First-principles data

Hf1 O6 Pb1 Sn2 (P4mm) / r2SCAN meta-GGA (remark: doubtful) / hole mass (harmonic mean over directions) 0.767 m_e
delafossite CuAlO2 (R-3m), -1% uniaxial deformation along [0001] / LAK (remark: doubtful) / hole mass (harmonic mean over directions) 3.126 m_e; vs measured: unstrained CuAlO2 (delafossite 3R, R-3m): hole mass 0.6 m_e (single crystal, in the basal plane, 300 K, ARPES)
K3NaS2 (P-4m2) / DFT (PBEsol) (remark: doubtful: two programs disagree under PBEsol) / hole mass (harmonic mean over directions) 3.137 m_e
O6 Sc1 Sn2 Ta1 (Amm2) / DFT-LDA / hole mass (harmonic mean over directions) 0.532 m_e
Ca2 Cl8 Ge1 Sn1 (P-1) / DFT-LDA (remark: doubtful) / hole mass (harmonic mean over directions) 1.226 m_e
As1 Cu1 O4 (I-4) / r2SCAN meta-GGA / hole mass (harmonic mean over directions) 2.473 m_e
RuFeP4 (P2/m) / DFT (PBEsol) (remark: doubtful: the gap is so narrow that the bands may be inverted) / hole mass (harmonic mean over directions) 0.574 m_e
La2 O6 Sn1 Sr1 (R-3) / DFT-LDA / hole mass (harmonic mean over directions) 1.196 m_e